DFT results

r2SCAN gives ScHfPt4Ga2 (P-6m2) a modulus of rigidity of 61.1 GPa, a Young's modulus of 165 GPa, a Poisson's ratio ν of 0.35, a theoretical density of 13.9 g cm⁻³, a B of 180 GPa and a universal anisotropic index of 0.16. r²SCAN+U gives Ra₂PuO₂(PO₄)₂ (C2/m, No. 12) a magnetic moment at the Pu site of 1.65 Bohr magnetons. r²SCAN+SOC gives Ba₂YInSe₅ (Cmc2₁, No. 36) an intrinsic thermopower at 900 K of -614 uV/K. r²SCAN, from the optical spectrum gives CaYHf2N4 (Imma) a Drude plasma energy ħω_p of 4.89 eV. r2SCAN predicts that TaPd5Au2 (I4/mmm) has a mean Bader effective charge Q_B of Ta of 1.66 e, a mean Bader effective charge Q_B of Pd of -0.27 e and a mean Bader effective charge Q_B of Au of -0.15 e. r²SCAN+D4 gives La7O8Te2 (I4/mmm) an E_form of -3.33 eV/atom. Boltzmann equation in the hybrid HSE06 gives HfSnO₄ (C2/c, No. 15) a ratio of coherences' conductivity κ_C to total lattice thermal conductivity at room temperature (Boltzmann equation, HSE06) of 8.34 %, an anisotropy factor κ_lat(max)/κ_lat(min) at room temperature from the BTE with the HSE06 hybrid functional of 1.72, a lattice contribution to the thermal conductivity at room temperature, minimized over direction (Boltzmann equation, HSE06 hybrid functional) of 3.95 W/(m K), a HSE06 mean relative line width of the phonon modes at room temperature from the Peierls-Boltzmann equation of 2.67 % and a directionally averaged HSE06 κ_L at room temperature of 5.7 W/(m K). r²SCAN+rVV10 predicts that Sr₂Cu₂ThSe₅ (C2/m, No. 12) has a largest eigenvalue of κ_lat (r2SCAN, phonon BTE, T = 300 K) of 1.95 W/(m K). r²SCAN+SOC gives KAuO2 (Pmmm) a σ/τ (undoped, 900 K) of 0.00067 ×10¹⁸ per Ω m s. r²SCAN+rVV10 with HSE06 band edges gives gallium arsenide (111)B (F4̄3m) covered by potassium tetrachloroplatinate (100) (P4/mmm) a valence band offset E_v(K₂PtCl₄) − E_v(GaAs) of -1.78 eV and a conduction band offset E_c(K₂PtCl₄) − E_c(GaAs) of -0.0115 eV. r²SCAN+rVV10, against HSE06's band edges predicts that Fe on Al's site in Al2BiP (I-42d) has an acceptor ionisation energy (E_A − E_V) of 0.80 eV and a depth of the defect's deepest level from the nearer band edge of 0.66 eV. HSE06 gives the point defect Cᵢ in lanthanum-aluminum-oxygen glass (20 at.% La, 20 at.% Al and 60 at.% O) (averaged over sites) (remark: this method failed its lab check; a learned potential made the glass) an ε(0/-) − E_v of 3.48 eV, an E_c − ε(0/-) of 1.79 eV, an ε(-/2-) − E_v of 4.04 eV, an E_c − ε(-/2-) of 1.23 eV, an ε(2-/3-) − E_v of 4.01 eV and an E_c − ε(2-/3-) of 1.26 eV. PBEsol gives GaPSSe₃ (P1, No. 1) (+1.5% (001) biaxial strain) (remark: without LO-TO splitting) a highest phonon wavenumber at q = 0 (without LO–TO splitting) of 501 cm-1. r2SCAN gives WRh4Pt4 (P1) an average atomic basin volume of tungsten from Bader analysis of 12.5 Å3, an average atomic basin volume of rhodium from Bader analysis of 13.8 Å3 and an average atomic basin volume of platinum from Bader analysis of 15.9 Å3. r2SCAN gives NaLiNpS₃ (P2₁/m, No. 11) an electron effective mass m* of 13.00 m0. N12 gives InNi₇O₁₂ (Im3̄, No. 204) (remark: doubtful) an E_form of -0.73 eV/atom. r2SCAN gives NaPtPb₂ (Cmcm, No. 63) an ε_1 at 633 nm of -5.0 and an absorptive part ε_2 of the complex permittivity for 633 nm light of 15. r2SCAN predicts that LuLiSSe (C2/m, No. 12) (remark: doubtful) has a hole conductivity effective mass (directional harmonic mean) of 0.507 m0. PBEsol predicts that a (010) slab of HfAuN (about 10 Å thick, orientation given in the ordered crystal's axes, with mercury in place of the outermost gold) has a density of states within about 0.2 eV of the Fermi energy of 0.209 states/eV per atom. HSE06 predicts that C₁₄H₁₄Cl₂HgN₂O (P1̄, No. 2) has a computed bandgap energy of 2.79 eV. r2SCAN predicts that BaMg₂MnH₈ (P3̄m1, No. 164) has an in-plane (ab) hole effective mass of 5.7 m0. r²SCAN+rVV10 shifted to the HSE06 gap gives CsLiPb₂Cl₆ (P1, No. 1) a refractive index extrapolated to infinite wavelength of 1.91, an ε_∞ of 3.64, a n at 589 nm of 1.98, a long-wavelength birefringence of 0.084, a birefringence (λ = 589 nm) of 0.103 and a ν_d of 18. rVV10 predicts that hexagonal diiron phosphide has a bulk modulus B of 204 GPa. In experiments on it, the bulk modulus is 165 GPa (powder). r2SCAN gives Ta₂Nb₂C₃ (C2/m, No. 12) a minimum Ta–C interatomic distance of 2.15 Å and a minimum Nb–C interatomic distance of 2.16 Å.